Computed values

When Ba3La3YO9 (R3) is calculated with AM05, the theoretical band gap is 3.12 eV.
When C<sub>10</sub>H<sub>8</sub>F<sub>3</sub>NO (No. 2) is calculated with HSE06, the theoretical band gap is 4.03 eV.
When LiPb<sub>2</sub>PtO<sub>6</sub> (lithium lead platinum oxide) (No. 14) is calculated with HSE06, the theoretical band gap is 0.00 eV.
When Ti<sub>10</sub>CdIn intermetallic (No. 12) (-3% uniaxial strain along [100]) is calculated with HSE12, the theoretical band gap is 0.00 eV.
We ran HSE06 on Yb<sub>2</sub>SiO<sub>4</sub>(CO<sub>3</sub>) (No. 2) and found that its theoretical band gap is 4.33 eV.
When In<sub>3</sub>Ga<sub>2</sub>AsBi<sub>4</sub> (No. 160) (on the lattice of In3Ga2AsSb4) is calculated with HSE06, the theoretical band gap is 0.00 eV.
When ordered In<sub>0.2</sub>Ga<sub>0.8</sub>P (No. 160) (+1% uniaxial strain along [0001]) is calculated with r²SCAN, the theoretical band gap is 1.52 eV.
When CaMgHg<sub>2</sub>Al<sub>2</sub> intermetallic (No. 164) is calculated with WC, the theoretical band gap is 0.00 eV.
We ran HSE06 on LaY<sub>3</sub>Ge<sub>2</sub>Mo<sub>2</sub>O<sub>16</sub> (No. 5) (+3% biaxial strain in the (010) plane) and found that its theoretical band gap is 3.68 eV.
We ran HSE06 on C11H17N3O4S (P-1) and found that its theoretical band gap is 3.41 eV.
When Rb<sub>2</sub>NaP (rubidium sodium phosphide) (No. 194) (+1.5% biaxial strain in the (0001) plane) is calculated with DD-RSH-CAM, the theoretical band gap is 1.12 eV.
We ran HSE06 on IrPd<sub>2</sub> intermetallic (No. 139) and found that its theoretical band gap is 0.00 eV.
We ran SCAN on AuPd5As (P4/mmm) and found that its theoretical band gap is 0.00 eV.
We ran HSE06 on tetragonal KPN₂ (I-42d, tetragonal) and found that its theoretical band gap is 5.27 eV.
We ran TASK on Pb<sub>3</sub>CdSeTe<sub>3</sub> (No. 8) (at 2 GPa) and found that its theoretical band gap is 1.08 eV.
When GeBi<sub>2</sub>SeTe<sub>3</sub> (No. 160) (+1.2% biaxial strain in the (11-20) plane) is calculated with HSE06, the theoretical band gap is 0.29 eV.
We ran optB88-vdW on Sn7Ge6Pb3 (Pm) and found that its theoretical band gap is 0.00 eV.
When Ga<sub>3</sub>Al<sub>3</sub>N<sub>4</sub>P<sub>2</sub> (No. 156) (-4.5% uniaxial strain along [11-20], other dimensions held) is calculated with HSE06, the theoretical band gap is 0.00 eV.
We ran HSEsol on Ba<sub>24</sub>AuIn<sub>16</sub>P<sub>31</sub> (barium gold indium phosphide) (No. 1) and found that its theoretical band gap is 0.78 eV.
We ran HSE06 on RbKFeCl<sub>4</sub> (rubidium potassium iron chloride) (No. 4) and found that its theoretical band gap is 3.69 eV.
When magnesium ditantalate (No. 136) is calculated with G0W0 with spin-orbit coupling, the theoretical band gap is 4.79 eV. In experiments on MgTa2O6 (P42/mnm), the optical gap is 4.28 eV (at an unstated temperature, from the absorption edge in transmission, on a single crystal).
When IrB3 (P-6m2) is calculated with PBEsol, the theoretical band gap is 0.00 eV.
When a 2D form of Sb<sub>2</sub>S<sub>2</sub>Te (No. 166) (1 layer) is calculated with HSE06+D3, the theoretical band gap is 1.52 eV.
We ran HSE06 on orthorhombic perovskite potassium metaniobate (+1.6% biaxial strain in the (010) plane, other dimensions held) and found that its theoretical band gap is 3.49 eV.
We ran HSE06 on KCrP<sub>2</sub>Se<sub>2</sub>S<sub>5</sub> (No. 5) and found that its theoretical band gap is 2.75 eV.
When potassium calcium bromide (No. 62) is calculated with HSE06, the theoretical band gap is 5.90 eV.
We ran PBE0 on spinel iron(II) orthogermanate (on the r2SCAN+U structure) and found that its theoretical band gap is 2.89 eV. In the lab, Fe2GeO4 (Fd-3m) shows an optical gap of 2.3 eV (spinel, single crystal, approximate, optical absorption edge).
When kesterite Cu2ZnGeS4 (I-4) (on the r2SCAN structure) is calculated with an optimally tuned hybrid with spin-orbit coupling, the theoretical band gap is 2.00 eV. Measurements on it find a band gap of 2.25 eV (single crystal, spectroscopic ellipsometry at room temperature).
We ran WC on Ba<sub>2</sub>TiSnO<sub>6</sub> (barium titanium tin oxide) (No. 123) (on the lattice of Ba2ZrSnO6) and found that its theoretical band gap is 1.32 eV.
We ran HSE06 on Co3Ir (Pnma) and found that its theoretical band gap is 0.00 eV.
When TcClF<sub>3</sub> (No. 65) is calculated with HSE06, the theoretical band gap is 2.87 eV.
We ran HSE06 on Rb<sub>3</sub>(SeO<sub>4</sub>)<sub>2</sub> (No. 5) and found that its theoretical band gap is 2.10 eV.